KInSnS4 (space group P2/m) by PBE → enthalpy of formation -0.73 eV atom⁻¹
Fe3GeO6 (space group Ima2) by r²SCAN+U → enthalpy of formation -1.69 eV atom⁻¹
SiTi3N2 (space group Amm2) by PBEsol → enthalpy of formation -1.10 eV atom⁻¹
HfN$_4$Zr$_3$ (space group P$\bar{6}$m2) by r²SCAN → enthalpy of formation -1.89 eV atom⁻¹
ILa$_3$ (space group P$\bar{6}$m2) by r²SCAN+rVV10 → enthalpy of formation -0.58 eV atom⁻¹
Ga$_4$Ir$_4$KLa (space group P4/mmm) by PBE → enthalpy of formation -0.43 eV atom⁻¹
Cr$_2$NiS$_4$ (space group C2/m) by r²SCAN → enthalpy of formation -0.89 eV atom⁻¹
L12 Cu$_3$Pt by r²SCAN → enthalpy of formation -0.16 eV atom⁻¹; vs experimental value: formation enthalpy = -0.112 eV per atom
Au$_2$BiNa (space group P6/mmm) by r²SCAN+rVV10 → enthalpy of formation 0.10 eV atom⁻¹
GaTh (space group Pnma) by PBE → enthalpy of formation -0.52 eV atom⁻¹
Ta4Be2C3N3 (space group R-3m) by r²SCAN → enthalpy of formation -0.85 eV atom⁻¹
KTlMnO4 (space group P-3m1) by r²SCAN → enthalpy of formation -1.52 eV atom⁻¹
CsCl-type CoGa by PBE (remark: doubtful: it includes the strain energy of another functional's geometry) → enthalpy of formation -0.18 eV atom⁻¹; vs experimental value: formation enthalpy = -71 kJ/mol (B2)
BH$_4$Li (space group P4$_2$/nmc) by PBE → enthalpy of formation -0.30 eV atom⁻¹; vs experimental value: BH4Li (orthorhombic, Pnma): formation enthalpy = -191 kJ/mol
Ge$_2$MgO$_8$Sr$_3$ (space group P$\bar{3}$m1) by r²SCAN → enthalpy of formation -2.69 eV atom⁻¹
OTi$_2$ (space group Pbcn) by r²SCAN → enthalpy of formation -1.99 eV atom⁻¹
AlLiTe$_2$ (space group Pna2$_1$) by r²SCAN+rVV10 → enthalpy of formation -0.82 eV atom⁻¹
INZn$_2$ (space group Pnma) by r²SCAN+rVV10 → enthalpy of formation -0.36 eV atom⁻¹
Cl$_5$CuLi$_4$ (space group P6$_3$mc) by r²SCAN+rVV10 → enthalpy of formation -1.80 eV atom⁻¹
BeMoO$_4$ (space group C222$_1$) by r²SCAN+U → enthalpy of formation -2.27 eV atom⁻¹
B2 OsTi by revTPSS → enthalpy of formation -0.72 eV atom⁻¹
RhRu (space group Pm$\bar{3}$m) by SevenNet-0 (machine-learned potential) → enthalpy of formation 0.13 eV atom⁻¹
CsH$_4$Na$_2$Rb (space group P4mm) by r²SCAN → enthalpy of formation -0.26 eV atom⁻¹
K2MgNi4Ge3 (space group I4/mmm) by PBE → enthalpy of formation -0.18 eV atom⁻¹